Computed values

| compound | space group | case | method | remark | result | expt. |
|---|---|---|---|---|---|---|
| YC | I-42d | - | r²SCAN+rVV10 | - | net moment 0.00 μB/atom | - |
| alpha-ZnSO₄ | - | nitrogen substitutional on oxygen, 4c position, (x, y, z) = (0.35, 0.25, 0.45), growth chemical potentials minimizing the defect's E_form | r²SCAN with HSE06 band edges | By its imaginary polar vibration the perfect crystal would distort at 0 K, and these numbers are for the undistorted form | formation energy with Fermi level at valence band top (charge 0) 3.41 eV; formation energy with Fermi level at valence band top (charge -1) 5.70 eV | - |
| NiCuAl3 | P3m1 | - | HSE06 | doubtful: it includes the strain energy of another functional's geometry | energy of formation -0.47 eV/atom | - |
| In₃PdLa | I4mm | - | PBEsol | - | resistivity times mean free path, ρλ (in the basal plane) 14.80 10⁻¹⁶ Ω m²; resistivity times mean free path, ρλ (along c) 17.54 10⁻¹⁶ Ω m²; Poisson's ratio (Hill average) 0.374; longitudinal speed of sound in a polycrystal 3.569 km/s; transverse speed of sound in a polycrystal 1.601 km/s; elastic Debye temperature 185.8 K | - |
| Bi₂Ba₂S₅ | C2/m | - | r²SCAN+rVV10 | - | elastic constant (C44) 7.2 GPa; elastic constant (C55) 33.3 GPa; elastic constant (C66) 22.1 GPa; elastic constant (C15) 15.2 GPa; elastic constant (C25) -1.9 GPa; elastic constant (C35) 1.4 GPa | - |
| Ni3Ir | I4/mmm | - | r²SCAN | - | energy of formation 0.01 eV/atom | - |
| Al₄AuCu₃Y₂ | P4̄m2 | - | r²SCAN | - | permittivity at 633 nm (ε1) -8.2; permittivity at 633 nm (ε2) 8.5 | - |
| Ta₂Ca₂O₇ | P2₁ | - | PBEsol | - | volume 12.7 Å³/atom | Ta2Ca2O7 (Fd-3m): volume = 12.67 Å³/atom (diffraction) |
| β-VAgO₃ | Cm | thulium substitutional on silver, Wyck. 2a, frac. coords. 0.3 0 0.91 | r²SCAN with HSE06 band edges | further charges may be stable | zero phonon line (hole capture at charge +1) 1.95 eV; relaxation energy (hole capture at charge +1) 0.31 eV; mean phonon energy (hole capture at charge +1) 75 meV; lower bound on the Huang Rhys factor (hole capture at charge +1) 4.1; classical barrier to nonradiative capture (hole capture at charge +1) 2.22 eV; emission peak if radiative (hole capture at charge +1) 1.65 eV | - |
| alpha-quartz SiO₂ | P3₂21 | complex formed by a sulfur substitutional on oxygen and a silicon vacancy defect | HSE06 | S_O–v_Si(-4) may not be converged; v_Si(-4) may not be converged | binding energy (positive if they attract) (S_O(0) + v_Si(-4) → S_O–v_Si(-4)) 1.40 eV | - |
| RhNi₂Mn | P4/mmm | - | r²SCAN with spin–orbit coupling | - | spin magnetisation 1.28 T | - |
| InGeS₃ | P3̄1m | nitrogen substitutional on sulfur | r²SCAN+rVV10 with HSE06 band edges | - | zero phonon line (hole capture at charge -1) 0.96 eV; relaxation energy (hole capture at charge -1) 0.45 eV; mean phonon energy (hole capture at charge -1) 27 meV; lower bound on the Huang Rhys factor (hole capture at charge -1) 16.6; classical barrier to nonradiative capture (hole capture at charge -1) 0.14 eV; emission peak if radiative (hole capture at charge -1) 0.51 eV | - |